Crystal & Symmetry & Case & Theory & Result & experiment \\
\hline
CdO & Fm-3m & - & PBE+D3(BJ) & volume 13 Å³/atom & volume = 12.94 Å³/atom (diffraction) \\
Li4Re4O7SeF14 & Pma2 & no spin & r2SCAN+rVV10 & energy of formation -2.3 eV/atom & - \\
RbBr$_3$ & Pnnm & gap: G0W0 & the Bethe-Salpeter equation (on r2SCAN's bands) & binding energy of the lowest singlet exciton by the Bethe-Salpeter equation 2.343 eV; height of the first bright exciton above the lowest singlet 1697 meV; separation of the lowest singlet from the first that isn't dark 835 meV; height of the lowest singlet exciton above the lowest triplet 559.4 meV & - \\
AgCaF$_5$ & P2$_1$ & NSP calculation & DFT (r2SCAN) & density 3.91 g/cm³; cohesive energy 3.82 eV/atom & - \\
ordered Al$_{0.5}$Ga$_{0.5}$Sb & P$\bar{4}$m2 & - & DFT (r2SCAN) & computed band gap 0.7 eV & - \\
TiSiN & I-4m2 & - & DFT-PBEsol & volume 11 Å³/atom & - \\
Li$_3$In$_2$AlSn$_3$ & P3m1 & - & hybrid DFT (HSE06) & computed band gap 0.3 eV & - \\
Ni2FeSbO6 & R3 & - & r2SCAN+U & largest atomic moment 3.92 μB; magnetisation 0.11 T; lead of parallel spins over the best other order -61 meV per magnetic atom & - \\
Na$_2$C$_2$ & I4$_1$/acd & - & DFT (r2SCAN) & computed least direct gap 3.83 eV & - \\
KNaMnO$_2$ & Cccm & - & DFT (r2SCAN) & largest atomic moment 3.77 μB; magnetisation 0.00 T; lead of parallel spins over the best other order -197 meV per magnetic atom & - \\
LaB2C2 & I4/mcm & - & r2SCAN, fully quasi-harmonic & mean linear thermal expansion at 300 K in the full quasi-harmonic approximation by r2SCAN 5.0 10⁻⁶/K & - \\
Ni$_2$MnTeO$_6$ & R3 & - & DFT (r2SCAN) & net moment 0.1 μB/atom & - \\